Computed values

[PBEsol] Co6WTi (P-6m2): ρ_calc = 10.99 g/cc, mean nearest-neighbour (NN) spacing = 2.439 angstrom, length of lattice vector a = 5.024 angstrom, unit-cell edge length c = 4.047 angstrom, mean bond length between the Ti site and its 12 nearest neighbours = 2.519 angstrom
[HSE06] RaB2S4 (P4/n): computed band gap = 3.90 eV
[PBE] Li4GeO4 (Cmcm): average volume per atom = 9.9 A^3/atom [expt.: volume 9.60 Å³/atom (diffraction)]
[PBEsol] SnTiBa2O6 (P4/mmm), at 4 GPa: length of lattice vector a = 4.036 angstrom, unit-cell edge length c = 8.037 angstrom, ρ_calc = 6.815 g/cc, mean nearest-neighbour (NN) spacing = 2.150 angstrom, mean bond length between the Sn site and its 6 nearest neighbours = 2.040 angstrom
[PBE] BaCrSe2 (Pnma): ρ_calc = 4.99 g/cc, energy relative to competing phases = 81 meV atom⁻¹, cohesive energy = 3.99 eV per atom
[r2SCAN+U] Li3VO4 (Cmcm): net magnetic moment μ = 0.00 μB per atom
[PBEsol, harmonic] MnGeN2 (P-4m2): minimum PBEsol ω_opt at Γ (< 0 if imaginary) = 172 cm^-1, highest Γ-point phonon frequency without LO-TO splitting (PBEsol) = 654 cm^-1, minimum phonon wavenumber over wave vectors that double the unit cell (DFT-PBEsol, negative when imaginary) = 43 cm^-1, most negative phonon frequency (PBEsol, 0 if no imaginary modes) = 0 cm^-1, maximum lattice vibrational frequency at the PBEsol level = 714 cm^-1, average phonon frequency (PBEsol) = 396 cm^-1
[r2SCAN] B3 ZnO, (110) facet, 9.7 Å thick: computed minimum direct energy gap = 1.548 eV [expt.: bulk ZnO (zinc blende, F-43m): band gap 3.27 eV]
[r2SCAN] Tl2Pd2Rb (I4/mmm): ρ_calc = 8.90 g/cc, energy relative to competing phases = 90 meV atom⁻¹, cohesive energy = 2.76 eV per atom, N(E_F) = 0.37 per eV per atom
[r2SCAN] cubic perovskite CsCaF3 (Pm-3m): ρ_calc = 4.15 g/cc, energy relative to competing phases = -11 meV atom⁻¹, cohesive energy = 4.81 eV per atom
[r2SCAN, of the electrons alone, at long wavelengths] CdPb2O2I2 (C2/m): index of refraction = 2.405, birefringence = 0.190
[CHGNet 0.3.0+D3(BJ) (machine-learned potential)] Sn4TeS3Se4 (P3m1), 2D sheet, thickness of 2 layers: cleavage energy E_cl = 0.42 J/m²
[PBE+D3] AlGaN2 (P3m1), (11-20) biaxial strain, ε = -1%: average volume per atom = 10.9 A^3/atom
[PBEsol] ZrHfBa2O6 (Fm-3m), neutral Zr on the Hf site, 40 atoms/cell: mean outward relaxation of the nearest neighbours around the defect = 0.011 angstrom, largest atomic shift in the host crystal = 0.011 angstrom
[r2SCAN+rVV10] Ba2LuSbS2 (I4/mmm): formation energy = -1.94 eV per atom
[PBE+D3(BJ)] ZrSeTe, 2D sheet, parallel-stacked bilayer with Te in the hollow position: interlayer binding energy of the bilayer = 0.457 J/m²